Computed values

When InP (F-43m) is measured, the transverse speed of sound is 3.1 km/s. When InP (zincblende, F-43m) is measured, the longitudinal speed of sound is 5.13 km/s (300 K) and the Debye temperature is 420 K (273 K, calorimetric). With r²SCAN, we obtain for NaCl-type InP (remark: metallic, and in good metals electrons carry most of the heat) an electronic thermal conductivity LσT at 300 K (Wiedemann–Franz) of 15 W/(m K), a bulk modulus divided by modulus of rigidity of 2.02, a P-wave velocity VP of 4.92 km/s, a speed of sound (transverse waves) of 2.69 km/s, an average sound velocity of 3.00 km/s, a θ_Debye of 325 K and an amorphous limit of the lattice thermal conductivity of 0.76 W/(m K).

With r²SCAN, we obtain for CaSc2Pt3 [P4/mmm] (remark: metallic, and in good metals electrons carry most of the heat) a κe at 300 K (Wiedemann–Franz, PBEsol) of 79 W/(m K), a bulk modulus divided by modulus of rigidity of 2.75, a P-wave velocity VP of 3.96 km/s, a speed of sound (transverse waves) of 1.96 km/s, an average sound velocity of 2.20 km/s, a θ_Debye of 246 K and an amorphous limit of the lattice thermal conductivity of 0.62 W/(m K).

Calculations on ZnCoY₂C [P4/mmm] with r²SCAN (remark: metallic, and in good metals electrons carry most of the heat) yield an electronic thermal conductivity LσT at 300 K (Wiedemann–Franz) of 25 W/(m K), a bulk modulus divided by modulus of rigidity of 1.67, a P-wave velocity VP of 5.56 km/s, a speed of sound (transverse waves) of 3.21 km/s, an average sound velocity of 3.57 km/s, a θ_Debye of 405 K and an amorphous limit of the lattice thermal conductivity of 0.97 W/(m K).

Calculations on ScGe₃ [Cmcm] with r²SCAN (remark: metallic, and in good metals electrons carry most of the heat) yield an electronic thermal conductivity LσT at 300 K (Wiedemann–Franz) of 35 W/(m K), a bulk modulus divided by modulus of rigidity of 1.41, a P-wave velocity VP of 5.33 km/s, a speed of sound (transverse waves) of 3.22 km/s, an average sound velocity of 3.56 km/s, a θ_Debye of 401 K and an amorphous limit of the lattice thermal conductivity of 0.94 W/(m K).

Calculations on ScZrBi [P4/nmm] with r²SCAN (remark: metallic, and in good metals electrons carry most of the heat) yield an electronic thermal conductivity LσT at 300 K (Wiedemann–Franz) of 14 W/(m K), a bulk modulus divided by modulus of rigidity of 2.48, a P-wave velocity VP of 3.99 km/s, a speed of sound (transverse waves) of 2.05 km/s, an average sound velocity of 2.29 km/s, a θ_Debye of 235 K and an amorphous limit of the lattice thermal conductivity of 0.53 W/(m K).

Calculations on ZnV₄C₂S [P6̄m2] with r²SCAN (remark: metallic, and in good metals electrons carry most of the heat) yield an electronic thermal conductivity LσT at 300 K (Wiedemann–Franz) of 14 W/(m K), a bulk modulus divided by modulus of rigidity of 1.50, a P-wave velocity VP of 7.62 km/s, a speed of sound (transverse waves) of 4.53 km/s, an average sound velocity of 5.01 km/s, a θ_Debye of 661 K and an amorphous limit of the lattice thermal conductivity of 1.8 W/(m K).

With r²SCAN, we obtain for Ir₇Lu₄Ge₆ [Im3̄m] (remark: metallic, and in good metals electrons carry most of the heat) an electronic thermal conductivity LσT at 300 K (Wiedemann–Franz) of 19 W/(m K), a bulk modulus divided by modulus of rigidity of 1.67, a P-wave velocity VP of 4.76 km/s, a speed of sound (transverse waves) of 2.74 km/s, an average sound velocity of 3.05 km/s, a θ_Debye of 355 K and an amorphous limit of the lattice thermal conductivity of 0.87 W/(m K).

With r²SCAN, we obtain for InPdTm [P6̄2m] (remark: metallic, and in good metals electrons carry most of the heat) an electronic thermal conductivity LσT at 300 K (Wiedemann–Franz) of 16 W/(m K), a bulk modulus divided by modulus of rigidity of 3.12, a P-wave velocity VP of 3.74 km/s, a speed of sound (transverse waves) of 1.77 km/s, an average sound velocity of 1.99 km/s, a θ_Debye of 215 K and an amorphous limit of the lattice thermal conductivity of 0.53 W/(m K).

With r²SCAN, we obtain for Ru₂Si [Pnma] (remark: metallic, and in good metals electrons carry most of the heat) an electronic thermal conductivity LσT at 300 K (Wiedemann–Franz) of 19 W/(m K), a bulk modulus divided by modulus of rigidity of 2.56, a P-wave velocity VP of 6.60 km/s, a speed of sound (transverse waves) of 3.34 km/s, an average sound velocity of 3.75 km/s, a θ_Debye of 475 K and an amorphous limit of the lattice thermal conductivity of 1.3 W/(m K).

Calculations on AlPt₆Ti [P4/mmm] with r²SCAN (remark: metallic, and in good metals electrons carry most of the heat) yield an electronic thermal conductivity LσT at 300 K (Wiedemann–Franz) of 24 W/(m K), a bulk modulus divided by modulus of rigidity of 2.44, a P-wave velocity VP of 4.74 km/s, a speed of sound (transverse waves) of 2.44 km/s, an average sound velocity of 2.73 km/s, a θ_Debye of 331 K and an amorphous limit of the lattice thermal conductivity of 0.88 W/(m K).

Calculations on RuPrGe [P4/nmm] with r²SCAN (remark: metallic, and in good metals electrons carry most of the heat) yield an electronic thermal conductivity LσT at 300 K (Wiedemann–Franz) of 12 W/(m K), a bulk modulus divided by modulus of rigidity of 1.92, a P-wave velocity VP of 4.18 km/s, a speed of sound (transverse waves) of 2.32 km/s, an average sound velocity of 2.58 km/s, a θ_Debye of 276 K and an amorphous limit of the lattice thermal conductivity of 0.63 W/(m K).

Calculations on Mo₂V [Cmcm] with r²SCAN (remark: metallic, and in good metals electrons carry most of the heat) yield an electronic thermal conductivity LσT at 300 K (Wiedemann–Franz) of 130 W/(m K), a bulk modulus divided by modulus of rigidity of 2.47, a P-wave velocity VP of 6.49 km/s, a speed of sound (transverse waves) of 3.32 km/s, an average sound velocity of 3.72 km/s, a θ_Debye of 452 K and an amorphous limit of the lattice thermal conductivity of 1.2 W/(m K).

In experiments on Sn3La (Pm-3m), the Debye temperature is 205 K (calorimetric, experimental value quoted from Bucher et al.). With r²SCAN, we obtain for L12 Sn₃La (remark: metallic, and in good metals electrons carry most of the heat) an electronic thermal conductivity LσT at 300 K (Wiedemann–Franz) of 28 W/(m K), a bulk modulus divided by modulus of rigidity of 2.43, a P-wave velocity VP of 3.51 km/s, a speed of sound (transverse waves) of 1.81 km/s, an average sound velocity of 2.03 km/s, a θ_Debye of 200 K and an amorphous limit of the lattice thermal conductivity of 0.43 W/(m K).

With r²SCAN, we obtain for eta-Mn3N2 [I4/mmm] (at 300 K) (remark: metallic, and in good metals electrons carry most of the heat; the lattice part leaves out scattering by electrons, so may be too high) a κe at 300 K (Wiedemann–Franz, PBEsol) of 12 W/(m K), a κL of 21 W/(m K), a lattice thermal conductivity without isotope scattering of 21 W/(m K), a lattice thermal conductivity κL for 100 nm grains of 15 W/(m K), a lattice thermal diffusivity (D_lat) of 6.5 mm²/s, a constant-volume heat capacity of 3.20 MJ/(m³ K) and a specific-heat-weighted anharmonic phonon linewidth in percent of frequency of 1.0.

Calculations on RuMg₇Y₃ [P6₃/mmc] with r²SCAN (remark: metallic, and in good metals electrons carry most of the heat) yield an electronic thermal conductivity LσT at 300 K (Wiedemann–Franz) of 20 W/(m K), a bulk modulus divided by modulus of rigidity of 1.76, a P-wave velocity VP of 4.86 km/s, a speed of sound (transverse waves) of 2.76 km/s, an average sound velocity of 3.07 km/s, a θ_Debye of 314 K and an amorphous limit of the lattice thermal conductivity of 0.68 W/(m K).

Calculations on TaRhIr2 [P4/mmm] with r²SCAN (remark: metallic, and in good metals electrons carry most of the heat) yield an electronic thermal conductivity LσT at 300 K (Wiedemann–Franz) of 88 W/(m K), a bulk modulus divided by modulus of rigidity of 1.60, a P-wave velocity VP of 5.66 km/s, a speed of sound (transverse waves) of 3.31 km/s, an average sound velocity of 3.67 km/s, a θ_Debye of 446 K and an amorphous limit of the lattice thermal conductivity of 1.1 W/(m K).

With r²SCAN, we obtain for Ga₄MgYb [P6̄m2] (remark: metallic, and in good metals electrons carry most of the heat) an electronic thermal conductivity LσT at 300 K (Wiedemann–Franz) of 32 W/(m K), a bulk modulus divided by modulus of rigidity of 1.65, a P-wave velocity VP of 4.13 km/s, a speed of sound (transverse waves) of 2.39 km/s, an average sound velocity of 2.66 km/s, a θ_Debye of 297 K and an amorphous limit of the lattice thermal conductivity of 0.70 W/(m K).

With r²SCAN, we obtain for Al₂Cu₄Y [I4/mmm] (remark: metallic, and in good metals electrons carry most of the heat) an electronic thermal conductivity LσT at 300 K (Wiedemann–Franz) of 49 W/(m K), a bulk modulus divided by modulus of rigidity of 2.02, a P-wave velocity VP of 5.58 km/s, a speed of sound (transverse waves) of 3.05 km/s, an average sound velocity of 3.40 km/s, a θ_Debye of 413 K and an amorphous limit of the lattice thermal conductivity of 1.1 W/(m K).